Formula; Space group; System; Functional; Remark; Result; expt.
CaMn2NP; -; (100) film, about 7 Å thick (on the ordered crystal's own axes), with Zn for the outermost Mn; PBEsol; -; "mean nearest-neighbour distance 2.001 Å; separation of the outermost nuclei along the surface normal 5.999 Å; substituent–host nearest-neighbor distance in the film 1.837 Å"; -
Mo-Rh-Zn compound MoRh6Zn; #123; -; r²SCAN; -; "interband part of Im ε(ω) at a photon energy of 0.5 eV 100; interband part of Im ε(ω) at a photon energy of 0.75 eV 79; interband part of Im ε(ω) at a photon energy of 1 eV 77; interband part of Im ε(ω) at a photon energy of 1.25 eV 68; interband part of Im ε(ω) at a photon energy of 1.5 eV 52; interband part of Im ε(ω) at a photon energy of 2 eV 56"; -
Zr-Bi compound ZrBi; #63; -; r2SCAN+D4; -; magnetization M 0.00 μ_B/atom; -
Mg2Ti3O8 (magnesium titanium oxide); #186; -; r²SCAN; -; mean atomic volume 10.9 A^3/atom; -
cesium triborate; #19; -; r2SCANh; -; "a-axis lattice constant 6.026 Å; b-axis lattice constant 8.463 Å; c 9.604 Å"; a = 6.18, b = 8.48, c = 9.17 Å (diffraction, on the paper's own axes)
ScPdZn; P-62m; neutral Pd vacancy; r²SCAN; -; total magnetic moment change ΔM upon vacancy formation 0.00 Bohr magnetons; -
Ba2BrN; #166; conduction-band electrons; HSE06 with spin–orbit coupling; -; "max. power factor/τ (T = 300 K) 11 ×10¹⁰ W/(m K² s); max. power factor/τ (T = 600 K) 31 ×10¹⁰ W/(m K² s); max. power factor/τ (T = 900 K) 55 ×10¹⁰ W/(m K² s)"; -
LaMoO4 (lanthanum molybdenum oxide); #15; -; r2SCAN+U; -; compression modulus 132 GPa; -
gallium monoxide; #58; -; HSE06; -; enthalpy of formation -1.65 eV per atom; -
SrSnN (strontium tin nitride); #129; -; r²SCAN; -; "interband part of Im ε(ω) at a photon energy of 3 eV 5.7; interband part of Im ε(ω) at a photon energy of 5 eV 7.3"; -
ZrS2; P21/m; -; r²SCAN; -; "mean Zr on-site force constant 185 N/m; mean S on-site force constant 133 N/m"; -
Sr-Au-Ga-Sn compound SrAu4Ga2Sn; #166; -; r²SCAN; -; "number of electrons in occupied 5s states per Sn atom 1.7; normalized first moment of the occupied Sn 5s projected density of states about EF -6.98 eV; number of electrons in occupied 5p states per Sn atom 2.7; normalized first moment of the occupied Sn 5p projected density of states about EF -3.30 eV"; -
bilayer PtTe2; -; -; r2SCAN+rVV10; this method failed a lab check: work of separation; interlayer separation energy 0.385 J/m2; -
Hf3WO8 (hafnium tungsten oxide); #71; -; SevenNet-l3i5 (machine-learned potential); -; softest optical mode frequency at q = 0 (negative if unstable) 63.79 cm⁻¹; -
La(111) on TiN(110) (rock salt structure); -; -; r2SCAN+rVV10; -; "work of separation (WoS) 3.03 J/m2; work of adhesion (limited to the metal's work of cohesion) 1.70 J/m2; contact angle θ 0 deg; interfacial distance 2.03 Å"; -
GaHf2InMn6Zr2; #166; -; r²SCAN; -; compression modulus 93 GPa; -
La-Pd-Zn compound LaPd4Zn8; #139; -; r²SCAN; -; "interband part of Im ε(ω) at a photon energy of 0.5 eV 118; interband part of Im ε(ω) at a photon energy of 0.75 eV 53; interband part of Im ε(ω) at a photon energy of 1 eV 34; interband part of Im ε(ω) at a photon energy of 1.25 eV 22; interband part of Im ε(ω) at a photon energy of 1.5 eV 17; interband part of Im ε(ω) at a photon energy of 2 eV 11"; -
As4SeY5; #71; -; r²SCAN; metallic, and in good metals electrons carry most of the heat; "bulk modulus divided by modulus of rigidity 1.44; vl 5.34 km s⁻¹; shear sound velocity 3.21 km s⁻¹; Debye-averaged speed of sound 3.55 km s⁻¹; Debye temp. 363 K; κL,min 0.77 W/(m·K)"; -
W-Pt-Al compound WPt12Al3; #123; -; r²SCAN; -; "electric field gradient Vzz at W 4.91 ×10²¹ V/m²; η of the EFG at W 0.00"; -
TiMoSb4 (titanium molybdenum antimonide); #8; -; r²SCAN; -; "interband part of Im ε(ω) at a photon energy of 0.5 eV 24; interband part of Im ε(ω) at a photon energy of 0.75 eV 19; interband part of Im ε(ω) at a photon energy of 1 eV 19; interband part of Im ε(ω) at a photon energy of 1.25 eV 22; interband part of Im ε(ω) at a photon energy of 1.5 eV 24; interband part of Im ε(ω) at a photon energy of 2 eV 23"; -
Fe-Ni-Rh compound Fe2NiRh5; #139; -; r²SCAN; -; "saturation magnetic polarisation Js 1.05 T; DOS spin polarization at EF -10 %"; -
amorphous La43Ga37Nb20 oxide; -; -; r2SCAN+rVV10; "a learned potential made the glass; this method failed its lab check; its conductivities tend to be low"; Allen–Feldman thermal conductivity κAF at T = 600 K 0.805 W/(m·K); -
Cl5FRb2Si; #107; -; r2SCAN+rVV10; -; calculated lowest direct bandgap 4.10 eV; -
La2AgCuO2Te2; P-4m2; -; r²SCAN; -; frequency of the highest polar LO mode 504 cm⁻¹; -